r2SCAN+rVV10 predicts that Y2TbCs3S6 [C2/m, #12] has a CBM effective mass of 0.48 m_e.
r2SCAN meta-GGA predicts that SnPdCa2O6 [P21/c, #14] has a CBM effective mass of 1.90 m_e.
r2SCAN+rVV10 predicts that C7H12O10PbS [P-1] has a CBM effective mass of 4.30 m_e.
r2SCAN meta-GGA predicts that K3TiO3NH2 [P-1, #2] has a CBM effective mass of 0.57 m_e.
In the lab, InP (P63mc) shows an electron mass of 0.078 m_e (nanostructure, along c, magneto-photoluminescence up to 29 T). DFT (PBEsol) predicts that WZ indium(III) phosphide (+2.25% [0001]/[1-100] shear strain) has a CBM effective mass of 0.05 m_e.
revTPSS predicts that W2SeTe3 [P21/m, #11] (remark: doubtful) has a CBM effective mass of 0.52 m_e.
r2SCAN+D4 gives GaAl2PAs2 [Imm2, #44] (+2.25% [100]/[001] shear strain) (remark: doubtful: the differences between the cells may be largely numerical noise or rounding) a CBM effective mass of 0.33 m_e.
r2SCAN meta-GGA predicts that CdLa2O2S2 [P42/nmc, #137] has a CBM effective mass of 0.51 m_e.
r2SCAN meta-GGA gives CaLiSb [Pnma, #62] a CBM effective mass of 0.51 m_e.
DFT-LDA gives CaSrCsO6I [R3, #146] a CBM effective mass of 0.56 m_e.
r2SCAN meta-GGA predicts that GaRaH5 [P21, #4] has a CBM effective mass of 0.68 m_e.
DFT (PBEsol) gives InKMg2S4 [I-42m, #121] a CBM effective mass of 0.25 m_e.
r2SCAN+rVV10 predicts that GeTiO3 [P21/m, #11] (remark: doubtful) has a CBM effective mass of 1.79 m_e.
r2SCAN+rVV10 gives C12H10Cd2N16 [P-1, #2] a CBM effective mass of 41.00 m_e.
DFT (PBEsol) gives 2H-ScCuO2 [P63/mmc] (+0.75% uniaxial strain along [0001]) a CBM effective mass of 1.05 m_e.
r2SCAN+rVV10 predicts that CaGeSe2 [Pm, #6] has a CBM effective mass of 0.31 m_e.
r2SCAN meta-GGA gives PbSnSTe [C2/m] (remark: doubtful: the gap is so narrow that the bands may be inverted) a CBM effective mass of 0.12 m_e.
r2SCAN+rVV10 gives CaSr2BaTe4 [P2/m, #10] a CBM effective mass of 0.38 m_e.
r2SCAN+rVV10 predicts that AlAgTeSe [Cc, #9] has a CBM effective mass of 0.16 m_e.
r2SCAN meta-GGA gives NbSr2N3 [C2/c, #15] (remark: doubtful) a CBM effective mass of 2.13 m_e.
r2SCAN meta-GGA gives V2WO8 [Cmm2] (+0.5% biaxial strain in the (001) plane) a CBM effective mass of 0.84 m_e.
r2SCAN meta-GGA predicts that SrZnO2 [Pna21] has a CBM effective mass of 0.37 m_e.
DFT (PBEsol) gives BiSrO2Cl [P21/m, #11] a CBM effective mass of 0.83 m_e.
r2SCAN+rVV10 gives P4O6S [P21/c] a CBM effective mass of 2.10 m_e.